First-principles data

We ran PBE on Cu in Fm-3m, No. 225 (at 3 gigapascals) and found that its volume is 11.8 Å³/atom. When Cu (Fm-3m) at ambient pressure is measured, the volume is 11.79 Å³/atom (293 K, diffraction). We ran r2SCAN on LaW3O9 in P-3m1 and found that its volume is 13.4 Å³/atom. When Pd3Bi in P63/mmc is calculated with r2SCAN, the volume is 17.3 Å³/atom. When Sc2In3GaN6 in Cm (-1.2% biaxial strain in the (001) plane) is calculated with PET-MAD-S 1.6 (machine-learned potential), the volume is 11.5 Å³/atom. When cubic BAs in F-43m, No. 216 (under uniaxial strain of +1.2% in the [111] direction) is calculated with GFN1-xTB (tight binding), the volume is 13.2 Å³/atom. Measurements on unstrained BAs (F-43m) find a volume of 13.63 Å³/atom (diffraction). We ran LDA on NiAs-type PdSb (under biaxial strain of +1% in the (0001) plane) and found that its volume is 20.2 Å³/atom. Experiment gives unstrained PdSb (P63/mmc) a volume of 20.10 Å³/atom (diffraction). When LiCaF3 in R-3c is calculated with PBE, the volume is 14.1 Å³/atom. When C14 ErMg<sub>2</sub> is calculated with r2SCAN, the volume is 25.2 Å³/atom. In experiments on ErMg2 (P63/mmc), the volume is 25.20 Å³/atom (diffraction).